Mg2Mo3O8 (P63mc), interstitial O, in the growth that favours it most by r2SCAN with HSE06 band edges → E<sub>form</sub> at the VBM (q = -2) 8.57 eV
NiTiGeO5 (P-1) by r2SCAN+U → volume 10 Å^3/atom
S<sub>2</sub>Sb<sub>2</sub>Te (R3m, no. 160), 2D form, 2-layer-thick film by rVV10 → cleavage energy 0.5 J/m²
O<sub>3</sub>TiTl<sub>2</sub> (Pnma, no. 62) by r2SCAN+U → calculated density 7.47 g/cm^3, energy relative to competing phases 37 meV/atom
Lu2AsO2 (I4/mmm) by GGA-PBEsol (remark: without LO-TO splitting) → maximum zone-center phonon frequency (no LO-TO splitting) 600 cm^-1
InS<sub>3</sub>Y (P2<sub>1</sub>/m, no. 11), temp. 300 K by r2SCAN+rVV10 → phonon frequency below which 50% of the heat is carried 29 cm^-1, phonon frequency below which 90% of the heat is carried 128 cm^-1
CuPSiZr (P4/nmm, no. 129) by MS0 → average DOS within approximately ±0.4 eV of the Fermi level 0.169 states/eV per atom
FeMn<sub>3</sub>P<sub>2</sub> (Pmc2<sub>1</sub>, no. 26) by r²SCAN → elastic stiffness C11 199 GPa, elastic stiffness C12 96.5 GPa, elastic stiffness C13 116 GPa, elastic stiffness C22 268 GPa, elastic stiffness C23 58.8 GPa, elastic stiffness C33 219 GPa
Br<sub>6</sub>GdIn (C2, no. 5) by r2SCAN+rVV10 → calculated density 4.74 g/cm^3, energy relative to competing phases 28 meV/atom, E<sub>coh</sub> 3.51 eV atom⁻¹
BaIrSn<sub>5</sub> (P4/mmm, no. 123), Mössbauer hyperfine parameters of 193Ir by r²SCAN → iridium isomer shift referenced to metallic iridium -0.97 mm/s
CuFe<sub>2</sub>Ir (Cmmm, no. 65) by r²SCAN → DOS at the Fermi level (SOC included) 0.53 per eV per atom, cohesive energy including spin-orbit coupling 4.92 eV atom⁻¹
AsBi<sub>2</sub>Te (R-3m, no. 166) by r2SCAN+rVV10 → volume 30 Å^3/atom
Ag3Hf3S8 (R-3m) by r²SCAN → free-carrier plasma frequency 1.65 eV, √⟨v_F²⟩ 2.44 ×10⁵ m/s, ρ·λ 46.4 ×10⁻¹⁶ Ω m², minimum plasma energy ħω_p 1.49 eV, ω<sub>p</sub>,max 1.94 eV, resistivity × MFP along the best axis 36.9 ×10⁻¹⁶ Ω m²
AsBiCu<sub>2</sub>O<sub>6</sub> (Pnma, no. 62), temp. 300 K by r²SCAN → κ<sub>lat</sub> (a axis) 2.1 W/(m·K), lattice contribution to the b-axis thermal conductivity 4.7 W/(m·K), κ<sub>lat</sub> (c axis) 1.8 W/(m·K)
YInSeS (R3m), at 300 K by r2SCAN+rVV10 → cubic anharmonic force as a percentage of the harmonic force at classical thermal displacements 22, 4ph percentage of the scattering rate of heat-carrying modes 23, percentage contribution of tunneling to thermal conductivity 12
Cl<sub>6</sub>HgTlU (P-31c, no. 163) by r2SCAN+rVV10 → energy above the convex hull 122 meV/atom, E<sub>coh</sub> 3.44 eV atom⁻¹, calculated density 4.61 g/cm^3, E<sub>form</sub> (SOC) -1.533 eV atom⁻¹
YSnSe (I4/mmm) by r2SCAN+rVV10 → absorption cross section per unit volume of a small sphere in water from 400 to 700 nm 17 μm²/μm³, absorption cross section per unit volume of a small sphere in water from 700 to 1350 nm 6.6 μm²/μm³
F<sub>6</sub>SrV (R-3m, no. 166), fixed BaVF<sub>6</sub> cell by SevenNet-0 (machine-learned potential) (remark: without LO-TO splitting) → maximum zone-center phonon frequency (no LO-TO splitting) 548 cm^-1
Bi<sub>2</sub>NiO<sub>6</sub> (P4<sub>2</sub>/mnm, no. 136) by HSE (remark: with a line 99% as strong at 569 cm⁻¹) → strongest IR peak position in HSE06 419 cm^-1
K3Hf2ZrTe6 (Cm) by GGA-PBEsol (remark: doubtful: it relaxed to a cell whose proportions differ from the given one's by over 8%) → volume 30 Å^3/atom
D019 Fe<sub>3</sub>Ga, uniaxial strain ∥ [0001]: +0.8% by GGA-PBEsol → volume 12 Å^3/atom [measured: unstrained Fe3Ga (Pm-3m): volume 12.67 Å³/atom (diffraction)]
O<sub>3</sub>RuSr (P2<sub>1</sub>/m, no. 11) by r²SCAN → elastic stiffness C46 6.6 GPa
As<sub>3</sub>Cu<sub>2</sub>PSi<sub>2</sub> (C2, no. 5) by r²SCAN → Bader partial charge averaged over Cu sites 0.26 e, Bader partial charge averaged over Si sites 1.34 e, Bader partial charge averaged over As sites -0.68 e, Bader partial charge averaged over P sites -1.17 e
B<sub>3</sub>CrV (Cmcm, no. 63) by r²SCAN → elastic stiffness C44 265 GPa, elastic stiffness C55 264 GPa, elastic stiffness C66 240 GPa